{"compound": "LiCu2Si", "space_group": "Fm-3m", "system": "at 5 GPa", "method": "PBEsol", "lowest optical phonon frequency at Γ (imaginary shown as negative) [cm-1]": 155.4, "linear CTE α_avg (300 K) [ppm/K]": 14.10, "average Grüneisen parameter at 300 K": 1.852, "heat capacity at 300 K under constant pressure [J/(mol K)]": 87.92, "S(298.15 K) [J/(mol K)]": 101.52}
{"compound": "cubic Y3AlN", "space_group": "Pm-3m, #221", "method": "PBEsol", "lowest optical phonon frequency at Γ (imaginary shown as negative) [cm-1]": 140.8, "linear CTE α_avg (300 K) [ppm/K]": 7.885, "average Grüneisen parameter at 300 K": 1.254, "heat capacity at 300 K under constant pressure [J/(mol K)]": 114.80, "S(298.15 K) [J/(mol K)]": 147.35}
{"compound": "orthorhombic InGa3Al2P6", "space_group": "Pmm2, #25", "method": "PBEsol", "lowest optical phonon frequency at Γ (imaginary shown as negative) [cm-1]": 64.27, "linear CTE α_avg (300 K) [ppm/K]": 3.912, "average Grüneisen parameter at 300 K": 0.564, "heat capacity at 300 K under constant pressure [J/(mol K)]": 259.4, "S(298.15 K) [J/(mol K)]": 312.1}
{"compound": "TaB", "space_group": "Cmcm", "method": "PET-OMAD-S (machine-learned potential)", "lowest optical phonon frequency at Γ (imaginary shown as negative) [cm-1]": 161.9, "linear CTE α_avg (300 K) [ppm/K]": 5.511, "average Grüneisen parameter at 300 K": 1.569, "heat capacity at 300 K under constant pressure [J/(mol K)]": 37.84, "S(298.15 K) [J/(mol K)]": 38.56, "experiment": "heat capacity = 47.34 J/(mol K) (CrB type)"}
{"compound": "TiPtSi", "space_group": "P-62m", "method": "PBEsol", "lowest optical phonon frequency at Γ (imaginary shown as negative) [cm-1]": 72.64, "linear CTE α_avg (300 K) [ppm/K]": 8.015, "average Grüneisen parameter at 300 K": 1.944, "heat capacity at 300 K under constant pressure [J/(mol K)]": 67.71, "S(298.15 K) [J/(mol K)]": 83.64}
{"compound": "W2IrPt", "space_group": "Cmmm", "method": "r2SCAN", "lowest optical phonon frequency at Γ (imaginary shown as negative) [cm-1]": 79.11, "linear CTE α_avg (300 K) [ppm/K]": 6.839, "average Grüneisen parameter at 300 K": 2.615, "heat capacity at 300 K under constant pressure [J/(mol K)]": 99.16, "S(298.15 K) [J/(mol K)]": 149.32}
{"compound": "orthorhombic Mg4CdSSe4", "space_group": "Imm2, #44", "method": "PET-OMAD-S (machine-learned potential)", "lowest optical phonon frequency at Γ (imaginary shown as negative) [cm-1]": 38.94, "linear CTE α_avg (300 K) [ppm/K]": 5.142, "average Grüneisen parameter at 300 K": 0.496, "heat capacity at 300 K under constant pressure [J/(mol K)]": 231.4, "S(298.15 K) [J/(mol K)]": 352.5}
{"compound": "K4CdAs2", "space_group": "R-3m", "method": "PET-OMAD-S (machine-learned potential)", "lowest optical phonon frequency at Γ (imaginary shown as negative) [cm-1]": 35.14, "linear CTE α_avg (300 K) [ppm/K]": 32.32, "basal-plane linear expansion coefficient α_⊥ at 300 K [ppm/K]": 4.836, "linear thermal expansion coefficient parallel to the c axis at 300 K [ppm/K]": 87.28, "average Grüneisen parameter at 300 K": 1.328, "heat capacity at 300 K under constant pressure [J/(mol K)]": 177.24}
{"compound": "cubic ZrTaNb2", "space_group": "Fm-3m, #225", "method": "PBEsol", "lowest optical phonon frequency at Γ (imaginary shown as negative) [cm-1]": 110.2, "linear CTE α_avg (300 K) [ppm/K]": 8.463, "average Grüneisen parameter at 300 K": 1.793, "heat capacity at 300 K under constant pressure [J/(mol K)]": 102.64, "S(298.15 K) [J/(mol K)]": 164.60}
{"compound": "cubic HfRu2Si", "space_group": "Fm-3m, #225", "method": "PET-OMAD-S (machine-learned potential)", "lowest optical phonon frequency at Γ (imaginary shown as negative) [cm-1]": 193.8, "linear CTE α_avg (300 K) [ppm/K]": 6.592, "average Grüneisen parameter at 300 K": 1.766, "heat capacity at 300 K under constant pressure [J/(mol K)]": 92.28, "S(298.15 K) [J/(mol K)]": 109.64}
{"compound": "chalcopyrite CuGaSe2", "method": "r2SCAN", "lowest optical phonon frequency at Γ (imaginary shown as negative) [cm-1]": 63.17, "linear CTE α_avg (300 K) [ppm/K]": 8.975, "average Grüneisen parameter at 300 K": 1.050, "heat capacity at 300 K under constant pressure [J/(mol K)]": 95.28, "S(298.15 K) [J/(mol K)]": 144.40, "experiment": "linear thermal expansion coefficient = 5.2 10⁻⁶/K (chalcopyrite, along c, 300 to 670 K)"}
{"compound": "monoclinic InGaAlAs3", "space_group": "Cm, #8", "method": "r2SCAN", "lowest optical phonon frequency at Γ (imaginary shown as negative) [cm-1]": 66.65, "linear CTE α_avg (300 K) [ppm/K]": 5.087, "average Grüneisen parameter at 300 K": 0.672, "heat capacity at 300 K under constant pressure [J/(mol K)]": 138.30, "S(298.15 K) [J/(mol K)]": 195.84}
{"compound": "MgO", "space_group": "P63/m", "method": "PET-OMAD-S (machine-learned potential)", "lowest optical phonon frequency at Γ (imaginary shown as negative) [cm-1]": 129.2, "linear CTE α_avg (300 K) [ppm/K]": 3.516, "average Grüneisen parameter at 300 K": 0.450, "heat capacity at 300 K under constant pressure [J/(mol K)]": 36.84, "S(298.15 K) [J/(mol K)]": 32.20, "experiment": "MgO (Fm-3m): linear thermal expansion coefficient = 13 10⁻⁶/K (ceramic, 298 to 973 K), Grüneisen parameter = 1.52 (295 K, from measured expansion), heat capacity = 37.38 J/(mol K) (300 K), standard entropy = 26.94 J/(mol K) (298.15 K)"}
{"compound": "trigonal Sc2GaN3", "space_group": "P-3m1, #164", "method": "PET-OMAD-S (machine-learned potential)", "lowest optical phonon frequency at Γ (imaginary shown as negative) [cm-1]": 117.1, "linear CTE α_avg (300 K) [ppm/K]": 9.973, "basal-plane linear expansion coefficient α_⊥ at 300 K [ppm/K]": 11.56, "linear thermal expansion coefficient parallel to the c axis at 300 K [ppm/K]": 6.794, "average Grüneisen parameter at 300 K": 2.034, "heat capacity at 300 K under constant pressure [J/(mol K)]": 117.84}
{"compound": "Heusler ZrRu2Sn", "method": "PBEsol", "lowest optical phonon frequency at Γ (imaginary shown as negative) [cm-1]": 188.4, "linear CTE α_avg (300 K) [ppm/K]": 6.903, "average Grüneisen parameter at 300 K": 1.855, "heat capacity at 300 K under constant pressure [J/(mol K)]": 95.08, "S(298.15 K) [J/(mol K)]": 123.44}
{"compound": "zircon-type ScVO4", "space_group": "I41/amd, #141", "method": "r2SCAN", "lowest optical phonon frequency at Γ (imaginary shown as negative) [cm-1]": 103.4, "linear CTE α_avg (300 K) [ppm/K]": 5.236, "average Grüneisen parameter at 300 K": 1.000, "heat capacity at 300 K under constant pressure [J/(mol K)]": 109.80, "S(298.15 K) [J/(mol K)]": 107.46, "experiment": "linear thermal expansion coefficient = 4.05 10⁻⁶/K (zircon, along a, 293 to 1473 K, high-temperature XRD)"}